Simulation summary

We ran HSE06 on spinel Al2MgS4 and found that its total magnetic moment per atom is 0.00 μB/atom.
When orthorhombic Pd2BaGe [No. 59] is calculated with r²SCAN, the total magnetic moment per atom is 0.00 μB/atom.
When orthorhombic GaZn2CuSe4 [No. 31] is calculated with r²SCAN, the total magnetic moment per atom is 0.00 μB/atom.
When FeTcO3 [P-1] is calculated with r2SCAN+U, the total magnetic moment per atom is 0.00 μB/atom.
When LiNbO3-type SnMgO3 is calculated with PBE, the total magnetic moment per atom is 0.00 μB/atom.
We ran r2SCAN+D4 on tetragonal NH4ICl2 [No. 113] and found that its total magnetic moment per atom is 0.00 μB/atom.
When Na2BaVO4F [I4/mcm] is calculated with r²SCAN, the total magnetic moment per atom is 0.00 μB/atom.
We ran r²SCAN on hexagonal Be3OsV2 [No. 194] and found that its total magnetic moment per atom is 0.00 μB/atom.
When InNaSi2O6 clinopyroxene is calculated with r²SCAN, the total magnetic moment per atom is 0.00 μB/atom.
When orthorhombic AlLiSiS4 [No. 16] is calculated with r2SCANh, the total magnetic moment per atom is 0.00 μB/atom.
When orthorhombic Re2AcNaO6 [No. 31] is calculated with r²SCAN, the total magnetic moment per atom is 0.00 μB/atom.
We ran r²SCAN on tetragonal ReUPN [No. 129] and found that its total magnetic moment per atom is 0.36 μB/atom.
We ran HSEsol on trigonal AcLiSiS4 [No. 144] and found that its total magnetic moment per atom is 0.00 μB/atom.
We ran PBE on B2 MoW [No. 221] and found that its total magnetic moment per atom is 0.00 μB/atom.
When trigonal MoCdNaF6 [No. 150] is calculated with r2SCAN+U (remark: the magnetic order is undecided), the total magnetic moment per atom is 0.11 μB/atom.
When Tl2Zn2Pt3S6 [R-3m] is calculated with r2SCAN+rVV10, the total magnetic moment per atom is 0.00 μB/atom.
When orthorhombic Bi2Ca2Sr [No. 36] is calculated with r2SCANh, the total magnetic moment per atom is 0.00 μB/atom.
We ran r²SCAN on monoclinic InSbO4 [No. 13] and found that its total magnetic moment per atom is 0.00 μB/atom.
We ran r2SCAN+rVV10 on hexagonal BaLiAs [No. 187] and found that its total magnetic moment per atom is 0.00 μB/atom.
We ran PBEsol on monoclinic FeNi [No. 12] (+1.5% biaxial strain in the (100) plane) and found that its total magnetic moment per atom is 1.65 μB/atom. In experiments on unstrained Fe0.5Ni0.5 (alloy, Fm-3m), the saturation moment per atom is 1.65 μB (magnetisation).
When tetragonal LiBS2 [No. 122] is calculated with r2SCAN+rVV10, the total magnetic moment per atom is 0.00 μB/atom.
When hexagonal Pd2RbS2 [No. 187] is calculated with HSEsol, the total magnetic moment per atom is 0.00 μB/atom.
When monoclinic NiCaO3 [No. 12] is calculated with r2SCAN+U, the total magnetic moment per atom is 0.00 μB/atom.
When orthorhombic IrTe2I [No. 29] is calculated with r2SCAN+D4, the total magnetic moment per atom is 0.00 μB/atom.